Task: estimate the r2SCAN result for the Zn-Al compound Zn3Al5 (P4/mmm, tetragonal).
Answer: atomic volume 15.4 Å³/atom

Q: What does r2SCAN give for the W-Ru compound WRu3 (P6_3/mmc, hexagonal)?
A: The atomic volume is 14.0 Å³/atom.

Task: estimate the r²SCAN+SOC result for Ca2ScSe3 (calcium scandium selenide) (Immm, orthorhombic).
Answer: atomic volume 23.8 Å³/atom

Q: What does r²SCAN+rVV10 give for Zn2SiTe4 (I-4, tetragonal)?
A: The atomic volume is 29.1 Å³/atom.

Q: What does r²SCAN+SOC give for CdSbP (P1)?
A: The atomic volume is 26.8 Å³/atom.

Q: What does r2SCAN give for Cu3AsS4 (I-42m) (+1.2% biaxial strain in the (100) plane)?
A: The atomic volume is 18.3 Å³/atom.
As measured, unstrained Cu3AsS4 (Pmn21) has a volume of 18.46 Å³/atom (diffraction).

Q: What does r2SCAN give for BaLu2O4 (barium lutetium oxide) (Pnma, orthorhombic)?
A: The atomic volume is 14.9 Å³/atom.

Q: What does r2SCAN give for ZnCdSn2P3As (P1)?
A: The atomic volume is 24.7 Å³/atom.